Simulation summary

Within r2SCAN+U, MnTiO<sub>3</sub>-II (at 600 K) is found to have a median mean free path of heat carriers of 16 nm, a κ-weighted median phonon speed of 3.9 km s⁻¹ and a median lifetime of heat-carrying phonons of 3.1 ps.
W (space group Im-3m) was studied in optB86b-vdW, where its cell volume per atom equals 16 Å3/atom. Experimentally, W (Im-3m) has a volume of 15.85 Å³/atom (298 K, diffraction).
Within DFT-r2SCAN, MgZnO2 (space group R3m) is found to have a cell volume per atom of 12 Å3/atom.
C<sub>10</sub>H<sub>13</sub>NO<sub>4</sub> (space group P-1, no. 2) was studied in r2SCAN+rVV10, where its effective mass of holes at an angle of 2° to [1−10] equals 7.3 m₀ and its m<sub>h</sub> at 14° to [001] equals 44 m₀.
Within r2SCAN+rVV10, Au(111) (Fm-3m) grown on CaMoO<sub>4</sub>(112) (I4<sub>1</sub>/a) (remark: this method failed a lab check: work of separation) is found to have an ideal work of separation of 0.483 J m-2.
Within r2SCAN+rVV10 and r2SCAN, CdZnTe2 (space group P-4m2) is found to have an α<sub>e</sub> of 0.275, an electron polaron stabilization energy of 6.2 meV, an electron polaron mass of 0.11 m₀, a hole Fröhlich coupling constant of 0.548, an E<sub>bind</sub> of the hole polaron of 12 meV and a hole polaron effective mass of 0.46 m₀.
Al3P2As (space group I-4m2) (+1% biaxial strain in the (110) plane) was studied in PET-OMat-S (machine-learned potential), where its cell volume per atom equals 22 Å3/atom.
Within DFT-r2SCAN, Rb<sub>3</sub>Tl<sub>3</sub>CdF<sub>8</sub> (space group R-3m, no. 166) is found to have an electron effective mass for density of states calculations of 0.53 m₀, an effective density of states at the conduction band edge at 300 K of 9.7e+18 per cm³, an energy offset of the second conduction band from the first of 0.21 eV, an effective mass of holes of 14 m₀, a m*<sub>DOS</sub>,h of 15 m₀ and an effective density of states at the valence band edge at 300 K of 1.5e+21 per cm³.